- Hg2Ga2S3Se (Cm): rVV10 average volume per atom 25.0 Å^3/atom
- FrRb2Au3 (P4/mmm): r2SCAN average volume per atom 36.4 Å^3/atom
- Cr1 H5 K2 (P4/mmm, no. 123): r2SCAN average volume per atom 16.0 Å^3/atom
- N5 Sc4 Y1 (R-3m, no. 166), uniaxial [1-100] strain of -1%: MACE-MPA-0 (machine-learned potential) average volume per atom 12.1 Å^3/atom
- Al1 N1 (Fm-3m, no. 225), -1.5% (111) biaxial strain: r2SCAN average volume per atom 8.0 Å^3/atom [measured: unstrained Al1 N1 (P63mc): volume 10.43 Å³/atom (diffraction)]
- Al1 Nb4 (Fmmm, no. 69), uniaxial [001] strain of -0.75%: PBEsol average volume per atom 17.1 Å^3/atom
- Na2 S2 Se2 Si1 Zn1 (Fmm2, no. 42): WC average volume per atom 24.1 Å^3/atom
- Cl2 Li4 O1 (I4/mmm, no. 139): r2SCAN average volume per atom 13.2 Å^3/atom
- Ba2Cu2AmNbO8 (P4/mmm): r2SCAN average volume per atom 13.3 Å^3/atom
- Ir1 Ni1 W2 (Pmm2, no. 25), uniaxial [100] strain of -3%: PET-OMat-S (machine-learned potential) average volume per atom 14.2 Å^3/atom
- AlRuO3 (Pc): r2SCAN average volume per atom 9.6 Å^3/atom
- Cs1 N1 O3 (Pmmn, no. 59): r²SCAN+rVV10 average volume per atom 16.8 Å^3/atom [measured: Cs1 N1 O3 (P31): volume 17.70 Å³/atom (diffraction)]